Experimental results

| formula | cell volume V [Å³], measured |
|---|---|
| As2S3 (P-1, Z = 4, diffraction) | 488.4 |
| CoFeMnAl (alloy, F-43m, 16 atoms per cell, 300 K, powder X-ray diffraction) | 193.7 |
| Sr4IrO6 (K4CdCl6 type, R-3c, hexagonal axes, Z = 6, X-ray diffraction) | 977.7 |
| Ba2GeS4 (Pnma, Z = 4, single crystal, 296 K, single-crystal X-ray diffraction) | 754.7 |
| BaCl2 (hexagonal, P-62m, 9 atoms per cell) | 266.5 |
| La2Pd2O5 (P42/m, 18 atoms per cell, diffraction) | 253 |
| KNi3P3O11 (P21/c, Z = 4, 296 K, diffraction) | 808.6 |
| Pr2P3Au (Pnma, Z = 4, diffraction) | 518.3 |